According to r2SCAN+SOC, In4NP3 (No. 156) has a mean atomic volume of 23 Å³/atom.

At the r2SCAN+rVV10 level, CdI2-type nickel dioxide shows a mean atomic volume of 10 Å³/atom.

At the r2SCAN level, Ag2Al (No. 189) shows a mean atomic volume of 16 Å³/atom.

According to r2SCAN, SrZnGa (Imm2) has a mean atomic volume of 23 Å³/atom.

According to r2SCAN, LaLiCu2Ni2 (No. 164) (biaxial ε∥ = -1%, (10-10) plane) has a mean atomic volume of 16 Å³/atom.

At the PET-MAD-S 1.6 (machine-learned potential) level, Ra2AuInO4 (No. 123) shows a mean atomic volume of 19 Å³/atom.

According to r2SCAN, AuGa (No. 62) has a mean atomic volume of 18 Å³/atom. As measured, AuGa (Pnma) has a volume of 17.14 Å³/atom (diffraction).

At the r2SCAN+rVV10 level, ordered Mg0.75Hg0.25Po (No. 215) shows a mean atomic volume of 37 Å³/atom.

At the r2SCAN+rVV10 level, CoTaTe2 (No. 14) shows a mean atomic volume of 23 Å³/atom. Experimentally, it has a volume of 22.21 Å³/atom (298 K, diffraction).

At the r2SCAN level, ZnTe (P63/mmc) (at 2 GPa) shows a mean atomic volume of 28 Å³/atom. As measured, ZnTe (F-43m) at ambient pressure has a volume of 28.22 Å³/atom (diffraction).

At the r2SCAN level, CoIrAgAl3 (I4/mmm) shows a mean atomic volume of 14 Å³/atom.

According to PET-MAD-S 1.6+D3(BJ) (machine-learned potential), AlB4N5 (No. 119) (biaxial ε∥ = -1%, (100) plane) has a mean atomic volume of 7 Å³/atom.

At the r2SCAN level, Hf12TiN7 (No. 148) shows a mean atomic volume of 15 Å³/atom.

At the r2SCAN level, YIn2 (No. 141) shows a mean atomic volume of 25 Å³/atom.

At the r2SCAN level, K2Na3B3 (No. 191) shows a mean atomic volume of 30 Å³/atom.

At the r2SCAN+rVV10 level, C3H3Cu3I3N3 (No. 62) shows a mean atomic volume of 17 Å³/atom. Measurements on it find a volume of 17.74 Å³/atom (150 K, diffraction).